At the r²SCAN+rVV10 with HSE06 band edges level, F-43m CdTe(100) on Pnma Ca2Ge(100) shows a barrier height for holes going from CdTe to Ca2Ge of -0.961 eV and a barrier height for electrons going from Ca2Ge to CdTe of -0.365 eV.
At the r²SCAN+rVV10 level, W3MoS8 (tungsten molybdenum sulfide) (P-6m2) shows an average linear coefficient of thermal expansion (CTE) at 1000 K of 7.8 ppm/K and an average linear coefficient of thermal expansion (CTE) at 1300 K of 7.9 ppm/K.
Measurements on SnS (Pnma) find a volume of 24.54 Å³/atom (diffraction). At the rev-vdW-DF2 level, alpha-tin(II) sulfide shows an average volume per atom of 24.6 Å³ per atom.
According to PET-MAD-S 1.6 (machine-learned potential), HfTaCS (P-6m2) has a softest optical mode frequency at q = 0 (negative if unstable) of 68.38 cm^-1.
At the r²SCAN with spin–orbit coupling level, free carriers (electrons) in magnesium tantalate (Pbcn) shows a peak relaxation-time-normalized power factor at 300 K of 14 ×10¹⁰ W/(m K² s), a peak relaxation-time-normalized power factor at 600 K of 19 ×10¹⁰ W/(m K² s) and a peak relaxation-time-normalized power factor at 900 K of 19 ×10¹⁰ W/(m K² s).
At the r²SCAN+rVV10 level, the thallium dodecahydro-closo-dodecaborate(111) surface (Fm-3) shows an E_vac − E_VBM of 6.85 eV.
According to PET-OMat-S (machine-learned potential), intermetallic Pd4Zn3Al (I4/mmm) has an elastic stiffness c11 of 225.2 GPa, an elastic stiffness c12 of 67.58 GPa, an elastic stiffness c13 of 127.5 GPa, an elastic stiffness c33 of 174.8 GPa and an elastic stiffness c44 of 65.54 GPa.
According to r²SCAN with HSE06 band edges, a fluorine substitutional on oxygen (F_{O}) in MgPd2PtO6 (magnesium palladium platinum oxide) (Cmmm) (Wyckoff position 4j (0, 0.15, 0.5)) (remark: further charges may be stable) has a number of unpaired electrons per defect of charge +1 of 0.00 and a number of unpaired electrons per defect of charge 0 of 1.
According to r2SCAN, Sr2LaNbN4 (strontium lanthanum niobium nitride) (Pmn21) has a mean Sr Bader volume of 19.3 Å³, a mean La Bader volume of 22.9 Å³, a mean Nb Bader volume of 12.9 Å³ and a mean N Bader volume of 20.4 Å³.
As measured, ScCo2 (Fd-3m) has a volume of 13.63 Å³/atom (diffraction). According to optB86b-vdW, ScCo2 (Fd-3m) has an average volume per atom of 13.2 Å³ per atom.
According to r²SCAN+rVV10, Rb2CaUS4 (rubidium calcium uranium sulfide) (P2/m) has an electron m* at 2° relative to the a axis of 2.2 m₀ and a m_e*[010] of 2.4 m₀.
According to r2SCAN, Tl2GeTe3O12 (R-3m) has a Ge–O nearest-neighbor distance of 1.88 Å, a Te–O nearest-neighbor distance of 1.88 Å and a Tl–O nearest-neighbor distance of 2.98 Å.
At the LDA level, C5H5ClIP (P21/m) (remark: doubtful) shows a hole effective mass m_h* harmonically averaged over directions of 2.399 m₀.
According to r2SCAN, intermetallic FePd3 (P63/mmc) has an average partial charge on iron by Bader partitioning of 0.85 e and an average partial charge on palladium by Bader partitioning of -0.28 e.
At the r²SCAN+rVV10 with HSE06 band edges level, a substitutional arsenic dopant (As_{Te}) in trigonal tellurium (P3121) (optimal growth conditions for forming the defect) shows an energy of formation for net charge 0 with the electron chemical potential at the VBM of 0.56 eV and an energy of formation for net charge -1 with the electron chemical potential at the VBM of 0.56 eV.
Experimentally, Ni (Fm-3m) has an ordered moment of 0.62 μB (for Ni, neutron scattering). At the r²SCAN-L level, hcp nickel (P63/mmc) shows a N(E) within ~0.2 eV of E_F of 1.856 states/eV per atom, an average electron speed at the Fermi level of 2.274 10⁵ m/s, a spin polarization P close to the Fermi level of -82.62 % and a max. atomic spin moment m_s of 0.672 μ_B.
At the HSE06 level, CaAs2P (P-1) shows a calculated smallest direct band-gap energy E_g,dir of 0.26 eV and a calculated electronic band gap E_g with SOC included of 0.26 eV.
According to r²SCAN with HSE06 band edges, a europium substitutional on strontium (Eu_{Sr}) in perovskite strontium hafnium sulfide has an ε(0/+) − E_v of 0.95 eV and an E_c − ε(0/+) of 1.37 eV.
According to r²SCAN with HSE06 band edges, Ni on Zn's site in BaZn2Si2O7 (Cmcm) (in the growth that favours it most) has an energy of formation for net charge 0 with the electron chemical potential at the VBM of 0.56 eV, an energy of formation for net charge -1 with the electron chemical potential at the VBM of 5.19 eV and an energy of formation for net charge -2 with the electron chemical potential at the VBM of 10.74 eV.
At the r²SCAN+SOC level, intermetallic PuRh3 (Pm-3m) (remark: doubtful) shows a N(E) within ~0.2 eV of E_F of 2.591 states/eV per atom.
According to r²SCAN+rVV10, the hexagonal zirconium (0001)/hexagonal cobalt (0001) interface has a work of separation W_sep of 4.40 J/m^2, a smallest cross-interface atomic separation of 2.49 Å and a ΔΦ (Zr relative to Co) of -0.69 eV.
According to r2SCAN, intermetallic CaRh2In2 (P4/mbm) has a reflectance at a wavelength of 450 nm of 42 %, a reflectance at a wavelength of 550 nm of 45 %, a reflectance at a wavelength of 633 nm of 51 % and a reflectance at a wavelength of 650 nm of 52 %.
At the PBEsol, with HSE06's band energies level, I-copper tungsten sulfide shows an electron weighted mobility μ_w (mobility × DOS mass^(3/2)) of 140 cm²/Vs and an electron mobility along [001] (tetragonal) or [0001] (trigonal or hexagonal) of 10 cm²/Vs.
According to r²SCAN+U, Ba2AgNi3F12 (barium silver nickel fluoride) (C2/m) (remark: has imaginary modes; without LO-TO splitting) has a highest phonon wavenumber at q = 0 (without LO–TO splitting) of 535 cm^-1.
At the r²SCAN with spin–orbit coupling level, electrons in CdSnF6 (R-3) shows a thermopower at 300 K for a doping level of 1e+18 cm⁻³ of -412 μV K⁻¹, a thermopower at 300 K for a doping level of 1e+19 cm⁻³ of -220 μV K⁻¹ and a thermopower at 300 K for a doping level of 1e+20 cm⁻³ of -72 μV K⁻¹.
According to r2SCAN, intermetallic FeRhPt (Cmcm) has an ω_p of 4.63 eV, an rms band velocity at the Fermi level of 4.40 ×10⁵ m/s, a product of electrical resistivity ρ and carrier mean free path λ of 12.1 ×10⁻¹⁶ Ω m², a lowest free-carrier plasma energy of 3.62 eV, a maximum plasma energy ħω_p of 5.14 eV and a ρ × λ (best axis) of 9.19 ×10⁻¹⁶ Ω m².
When LiTaO3 (trigonal, R3c) is measured, the bulk modulus is 126.36 GPa (298 K, Hill average of measured adiabatic single-crystal elastic constants). According to r2SCAN, cubic perovskite lithium tantalate has a bulk modulus K of 214 GPa.
At the r2SCAN level, Y2CuGa (Fm-3m) (remark: without LO-TO splitting) shows a highest phonon wavenumber at q = 0 (without LO–TO splitting) of 163 cm^-1.
According to HSE06 with spin–orbit coupling, holes in SrZn(CO3)2 (R-3) has a peak relaxation-time-normalized power factor at 300 K of 21 ×10¹⁰ W/(m K² s), a peak relaxation-time-normalized power factor at 600 K of 29 ×10¹⁰ W/(m K² s) and a peak relaxation-time-normalized power factor at 900 K of 33 ×10¹⁰ W/(m K² s).
At the r²SCAN+rVV10 level, strontium iodide (Pnma) shows a m_e*[010] of 0.57 m₀, a conduction-band effective mass along c of 0.84 m₀ and a m_e* along a of 0.90 m₀.
According to r²SCAN shifted to the HSE06 gap, Sr2AlH7 (C2/c) has a zero-frequency electronic refractive index of 1.95, an ε_∞ of 3.78, an index of refraction n for 589 nm light of 2.01, a zero-frequency electronic birefringence Δn(0) of 0.039, a birefringence at 589 nm of 0.046 and a V-number of 21.
At the PBEsol with the coupling to phonons level, RhGa5 (I4/mcm) shows a Sommerfeld constant γ of 8.62 mJ/(mol K²).